Computed values

Q: What does r2SCAN give for RuB$_{2}$S$_{3}$ in P6$_{3}$22, hexagonal?
A: The net magnetization is 0.00 μ_B/atom.

Q: What does r2SCAN give for MgPt$_{5}$Si in P4/mmm, tetragonal?
A: The net magnetization is 0.00 μ_B/atom.

Q: What does PBEsol give for V$_\text{As}$ (q = 0) (site 5 of 5) in Ga$_{6}$As$_{5}$Sb in P1, triclinic (24-atom cell)?
A: The calculated HOMO-LUMO gap is 0.000 eV.

Q: What does r2SCAN give for Li$_{2}$CuP in P6$_{3}$/mmc, hexagonal?
A: The intrinsic resistivity at 300 K is 29.1 uOhm cm.

Task: estimate the r2SCAN result for Ag$_{3}$SbS$_{4}$ in P3$_{1}$21, trigonal.
Answer: ρ 5.13 g cm⁻³, energy relative to the most stable decomposition products 43 meV per atom and E$_{coh}$ per atom 3.02 eV per atom

Task: estimate the r2SCAN result for Sc$_{2}$YAl$_{2}$N$_{5}$ in R-3m, rhombohedral (remark: doubtful: it includes the strain energy of another functional's geometry).
Answer: heat of formation -1.73 eV per atom

Q: What does r2SCAN give for hcp yttrium in P6$_{3}$/mmc, hexagonal (+0.75% biaxial strain in the (11-20) plane)?
A: The atomic volume is 33.8 Å³ per atom.
As measured, unstrained Y (P63/mmc) has a volume of 33.79 Å³/atom (diffraction).

Q: What does PBE give for Ag$_{2}$MoO$_{4}$ (silver molybdate) in Fddd, orthorhombic?
A: The calculated E$_{g}$ is 1.94 eV.
In the lab, Ag2MoO4 (Fd-3m) shows an optical gap of 3.38 eV (the highest of five samples, the lowest being 3.30 eV, at an unstated temperature, by diffuse reflectance, on a powder).

Q: What does LDA give for BiSc2AlO6 in R3?
A: The orientationally averaged effective hole mass (harmonic average) is 2.474 mₑ.

Q: What does r2SCAN give for MgIr$_{4}$Al$_{3}$ in Cmmm, orthorhombic?
A: The atomic volume is 13.6 Å³ per atom.

Q: What does HSE06 give for thiogallate-type Hg$_{2}$GeSe$_{4}$?
A: The heat of formation is -0.32 eV per atom.

Task: estimate the r2SCAN result for ScAuSb in P6$_{3}$/mmc, hexagonal.
Answer: net magnetization 0.00 μ_B/atom

Task: estimate the r2SCAN+rVV10 result for spinel CuCo$_{2}$Se$_{4}$ in Fd-3m, cubic.
Answer: heat of formation -0.37 eV per atom

Task: estimate the PET-OMat-S (machine-learned potential) result for gamma-vanadium dihydride in Fm-3m, cubic (-0.5% biaxial strain in the (001) plane).
Answer: E$_{strain}$ 0.251 meV per atom and mean in-plane stress σ$_{∥}$ (positive = tensile) -1.291 GPa

Task: estimate the r2SCAN result for LiTa$_{2}$S$_{4}$ in P-3m1, trigonal.
Answer: ρ 6.67 g cm⁻³, energy relative to the most stable decomposition products 32 meV per atom, E$_{coh}$ per atom 5.54 eV per atom and density of states at the Fermi energy 0.33 per eV per atom

Task: estimate the r2SCAN result for Ca$_{2}$AcCu$_{2}$Si$_{2}$ in C2/m, monoclinic.
Answer: atomic volume 24.0 Å³ per atom